r2SCAN+rVV10 run on monoclinic Ba6AgSb2I3 (space group C2/m) finished: energy above the convex hull = 51 meV/atom, energy of cohesion = 3.58 eV atom⁻¹, ρ = 4.95 g/cm^3, formation energy with SOC = -1.372 eV atom⁻¹
r2SCAN run on orthorhombic Y2IrAuGa4 (space group Amm2) finished: elastic tensor component C44 = 49.4 GPa, elastic tensor component C55 = 61.0 GPa, elastic tensor component C66 = 88.3 GPa
r2SCAN+rVV10 run on monoclinic GeTeSe (space group Cc) finished: average volume per atom = 30.7 Å3/atom
r2SCAN run on rhombohedral Mg4GeSi (space group R-3m) finished: one-dimensional rms displacement of Mg atoms at 0 K = 0.059 angstrom, one-dimensional rms displacement of Ge atoms at 0 K = 0.042 angstrom, one-dimensional rms displacement of Si atoms at 0 K = 0.052 angstrom
r2SCAN shifted to the HSE06 gap run on monoclinic RbS2AtO8 (space group C2/m) finished: threshold energy for direct absorption of 1 per micrometer = 4.47 eV, calculated optical absorption onset relative to Eg = 0.48 eV, threshold energy for direct absorption of 10 per micrometer = 4.61 eV, absorption coefficient at 589 nm from direct transitions = 0.00 per μm, maximum theoretical PV efficiency for a 0.5-micrometer-thick absorber (direct absorption only) = 0.0 %
HSE06 run on monoclinic RbCeSn2Cl8 (space group C2/m) finished: calculated direct band gap = 4.41 eV
r2SCAN+rVV10 run on Zr0.25W0.75S2 (space group R3m), random alloy finished: formation energy = -1.01 eV atom⁻¹
r2SCAN run on tetragonal ZrPd5In4 (space group P4/mmm) finished: unscreened free-carrier plasma energy ħω_p = 5.23 eV, minimum unscreened plasma energy over polarizations = 3.43 eV, ħω of the lowest plasmon = 11.72 eV, −ε′/ε″ (633 nm) = 0.63, solar absorptance at zero transmittance = 36 %, visible light transmittance of a 10 nm film = 41 %
r2SCAN run on triclinic Ni3Rh7 (space group P-1) finished: total magnetic moment per atom = 0.00 Bohr magnetons per atom
r2SCAN0 run on rhombohedral CoCO3 (cobalt carbonate) (space group R-3c) finished: calculated VBM–CBM gap = 5.90 eV
r2SCAN run on trigonal RuIrF6 (space group P312) finished: phonon free energy Fph(50 K) = 59 meV/atom, phonon free energy Fph(100 K) = 57 meV/atom, phonon free energy Fph(200 K) = 47 meV/atom, phonon free energy Fph(298 K) = 28 meV/atom, phonon free energy Fph(600 K) = -65 meV/atom, phonon free energy Fph(1000 K) = -246 meV/atom
r2SCAN run on monoclinic La4Pt2Cu5 (space group P2/m) finished: density of states at the Fermi level with spin-orbit coupling = 0.60 per eV per atom, E_coh (SOC) = 4.54 eV atom⁻¹
r2SCAN+rVV10 run on orthorhombic KCeTeBr2 (space group Cmcm) finished: effective mass of electrons along the crystallographic c axis = 0.36 m₀, electron effective mass along [100] = 0.37 m₀
SOGGA run on Hf4Au2AlIn (space group P4/mmm), 1 + 1 superlattice finished: formation energy = -0.40 eV atom⁻¹
r2SCAN run on tetragonal ScNi9Sb2 (space group P4/mmm) finished: unscreened free-carrier plasma energy ħω_p = 2.19 eV, minimum unscreened plasma energy over polarizations = 1.42 eV, ħω of the lowest plasmon = 16.06 eV, −ε′/ε″ (633 nm) = 0.36, solar absorptance at zero transmittance = 39 %, visible light transmittance of a 10 nm film = 23 %
PBEsol run on hexagonal CsAgS (space group P63/mmc) finished: K0 = 37 GPa
r2SCAN+rVV10 run on Fd-3m LaMg2(100) on P4mm BaTiO3(100) finished: d_min (film–substrate) = 2.15 angstrom, potential step due to the interface dipole = -0.69 eV
r2SCAN + SOC run on tetragonal C24H20BRb (rubidium tetraphenylborate) (space group I-42m), electrons finished: S at carrier concentration 1e+18 cm⁻³ and T = 300 K = -655 μV K⁻¹, S at carrier concentration 1e+19 cm⁻³ and T = 300 K = -457 μV K⁻¹, S at carrier concentration 1e+20 cm⁻³ and T = 300 K = -262 μV K⁻¹, S at carrier concentration 1e+21 cm⁻³ and T = 300 K = -82 μV K⁻¹
r2SCAN+U run on Ca6VO8 (space group Fm-3m) finished: formation energy = -3.15 eV atom⁻¹
r2SCAN run on rhombohedral BaTiO3 (space group R3m), +1.5% uniaxial strain along [11-20] finished: lowest optical-branch frequency at the BZ center (negative for an imaginary mode) = 73.18 1/cm, Tr(κL)/3 at 300 K = 5.596 W/mK, κL perpendicular to c at 300 K = 5.658 W/mK, κph ∥ c at 300 K = 5.471 W/mK, κl,avg (300 K, no isotope scattering) = 5.617 W/mK [experimental value: unstrained BaTiO3 (P4mm): thermal conductivity = 0.048 W/(cm K) (polycrystal, 300 K), thermal conductivity = 4.2 W/(m K) (single crystal, in the basal plane, 295 K, scanning thermal microscopy), thermal conductivity = 4 W/(m K) (along c, 300 K, steady state)]
r2SCAN+rVV10 run on monoclinic C6H5FN2O2 (space group P21/c) finished: formation energy = -0.19 eV atom⁻¹
r2SCAN run on YCu11Zn (space group C2/m) finished: average volume per atom = 13.1 Å3/atom
r2SCAN run on orthorhombic HoCoGa (space group Pnma) finished: elastic tensor component C11 = 139 GPa, elastic tensor component C12 = 41.9 GPa, elastic tensor component C13 = 54.3 GPa, elastic tensor component C22 = 182 GPa, elastic tensor component C23 = 64.3 GPa, elastic tensor component C33 = 118 GPa
r2SCAN+rVV10 run on tetragonal BaZnSe2 (space group P42/m) finished: effective mass of holes in the a–b plane = 0.66 m₀, c-axis hole mass mh,c = 1.3 m₀
r2SCAN run on tetragonal BaAg2PbF8 (space group I-4) finished: zz component of the Ba electric-field-gradient tensor in its principal axis system = -1.52 ×10²¹ V/m², EFG asymmetry parameter η at the Ba site = 0.00, size of the Ba NMR quadrupolar coupling CQ = 8.67 MHz, highest zero-field quadrupole resonance frequency of the Ba nuclei = 4.33 MHz, zz component of the Pb electric-field-gradient tensor in its principal axis system = -6.11 ×10²¹ V/m², EFG asymmetry parameter η at the Pb site = 0.00
r2SCAN run on trigonal In3Ga3N5As (space group P3m1) finished: ρ = 6.390 g/cm^3, mean NN distance = 2.065 angstrom, lattice parameter along the a axis = 3.272 angstrom, unit cell dimension c = 19.58 angstrom, mean distance d_avg of the 4 nearest atoms from the N site = 2.032 angstrom
HSE06 run on Sc3GaO6 (space group R-3), Cl on O's site, site 18f at 0.03 0.21 0.4 finished: transition level ε(+/−) measured from the VBM = 5.31 eV, transition level ε(+/−) measured down from the CBM = 0.95 eV
DD-r2SCANH run on orthorhombic SiO2 (silica) (space group Ibam), Bi substituting for Si (site 1 of 2), 1 in 12 finished: calculated energy gap between occupied and unoccupied states = 4.671 eV, total spin moment per cell = 1 μB, largest single-site spin moment (m_max) = 0.300 μB
r2SCAN+rVV10 run on I-42m Cu2ZnGeS4(001) on I-42m Zr3GeO8(001) finished: work of interfacial separation = 0.871 J m-2, d_min (film–substrate) = 2.07 angstrom, potential step due to the interface dipole = 0.546 eV
r2SCAN+rVV10 run on monoclinic La4AlTe3 (space group P2/c) finished: number of electrons in occupied 5s states per Te atom = 1.6, occupied Te 5s band centre relative to EF = -11.93 eV, number of electrons in occupied 5p states per Te atom = 4.4, occupied Te 5p band centre relative to EF = -3.65 eV
r2SCAN run on orthorhombic NaCuPuS3 (space group Cmcm) finished: average Bader volume of Na = 10.2 Å³, average Bader volume of Cu = 13.1 Å³, average Bader volume of Pu = 18.5 Å³, average Bader volume of S = 29.1 Å³
r2SCAN run on Ge3Si2C (space group P3m1) finished: average volume per atom = 18.2 Å3/atom